Computed values

When germanium oxide (P2_1/c) is calculated with PBEsol (remark: without LO-TO splitting), the highest phonon wavenumber at q = 0 (without LO–TO splitting) is 954 cm^-1. In experiments on GeO2 (rutile-type, P42/mnm), the highest zone-centre phonon is 873 cm⁻¹ (300 K, micro-Raman spectroscopy).
When NbHf3Sc3N8 (R-3m) is calculated with r²SCAN, the CIE L* is 46, the a* is -5, the colour coordinate b* is -26 and the chroma (C*ab) is 27.
When IrSc6O12 (R-3) (temperature: 600 K) is calculated with r²SCAN, the cubic anharmonic force as a percentage of the harmonic force at classical thermal displacements is 21, the percent 4-phonon contribution to τ⁻¹ of heat-carrying phonons is 21 and the coherences' conductivity κC as a percentage of total lattice thermal conductivity is 30.
We ran vdW-DF-cx on Al6AgNiRh4 (C2/m) and found that its mean density of states in a window of roughly ±0.4 eV centred on EF is 0.406 states/eV per atom.